1. TaRhCoZn (I-4m2): DFT (r2SCAN) formation enthalpy -0.36 eV atom⁻¹
2. Mg2PdNi (P4/mmm): DFT (PBEsol) formation enthalpy -0.39 eV atom⁻¹
3. CuGaSe2 (P42/m): hybrid DFT (HSE06) formation enthalpy -0.53 eV atom⁻¹; vs measured: CuGaSe2 (I-42d): formation enthalpy = -316.6 kJ/mol, or -0.8203 eV/atom
4. HfSnGe2O8 (Cm): DFT (PBEsol) formation enthalpy -2.11 eV atom⁻¹
5. KNpF8 (P4/nmm): DFT (r2SCAN) formation enthalpy -2.93 eV atom⁻¹
6. FeNi9Sb2 (P4/mmm): DFT (r2SCAN) formation enthalpy -0.09 eV atom⁻¹
7. MgHf2 (P-3m1): DFT (r2SCAN) formation enthalpy 0.03 eV atom⁻¹
8. C12H22O6Zn (P-1): r2SCAN+rVV10 formation enthalpy -0.43 eV atom⁻¹
9. Al3InGe4O14 (R-3m): MACE-MPA-0 (machine-learned potential) formation enthalpy -2.00 eV atom⁻¹
10. LuTiNO2 (I2_12_12_1): DFT (PBEsol) formation enthalpy -2.72 eV atom⁻¹
11. C12H9ClMnN8 (P-1): r2SCAN+rVV10 formation enthalpy 0.06 eV atom⁻¹
12. FeCo4Ga3 (R-3m): DFT (PBEsol) formation enthalpy -0.28 eV atom⁻¹
13. LaBiO4 (I4_1/a): DFT (LDA) formation enthalpy -2.34 eV atom⁻¹
14. Y3Pt4Ge4 (Immm): DFT (r2SCAN) formation enthalpy -1.06 eV atom⁻¹
15. Ag5Ga4 (I4/mmm): DFT (r2SCAN) (remark: doubtful: it includes the strain energy of another functional's geometry) formation enthalpy 0.06 eV atom⁻¹
16. Pd3AuZn6 (P2_1/m): DFT (r2SCAN) formation enthalpy -0.41 eV atom⁻¹
17. TmAu2 (I4/mmm): DFT (r2SCAN) formation enthalpy -0.97 eV atom⁻¹
18. alpha′-CoFe: DFT (PBEsol) formation enthalpy -0.03 eV atom⁻¹
19. Y5Au4In (P4/mmm): DFT (r2SCAN) formation enthalpy -0.85 eV atom⁻¹
20. Hf4GaN2 (Cmcm): DFT (r2SCAN) formation enthalpy -1.30 eV atom⁻¹
21. LaLuAl2O6 (P4/mmm): DFT (r2SCAN) formation enthalpy -3.50 eV atom⁻¹
22. InNbTe2 (P-6m2): r2SCAN+rVV10 formation enthalpy -0.38 eV atom⁻¹
23. ordered Mg0.25Zn0.75Se (I-42m): r2SCAN+rVV10 formation enthalpy -0.97 eV atom⁻¹
24. zinc-blende BP (F-43m): SCAN formation enthalpy -0.50 eV atom⁻¹; vs measured: formation enthalpy = -115.5 kJ/mol (298 K, fluorine combustion calorimetry)
25. K6Be8O11 (P-1): DFT (r2SCAN) formation enthalpy -2.42 eV atom⁻¹
26. HfSi7 (Fm-3m): OFR2 formation enthalpy 0.30 eV atom⁻¹
27. Li3AcAs2 (P-3m1): SevenNet-l3i5 (machine-learned potential) formation enthalpy -0.96 eV atom⁻¹
28. In2VTe4 (P-3m1): r2SCAN+rVV10 formation enthalpy -0.49 eV atom⁻¹
29. Th3P4-type La3Se4: B3LYP formation enthalpy -2.21 eV atom⁻¹; vs measured: formation enthalpy = -1340 kJ/mol (298 K)
30. YMgSn (Pnma): DFT (r2SCAN) formation enthalpy -0.64 eV atom⁻¹
31. Pb2GeSiP4 (I-4): SCAN (remark: doubtful: it includes the strain energy of another functional's geometry) formation enthalpy 0.05 eV atom⁻¹
32. TaNi2Ir (Cmcm): DFT (r2SCAN) formation enthalpy -0.50 eV atom⁻¹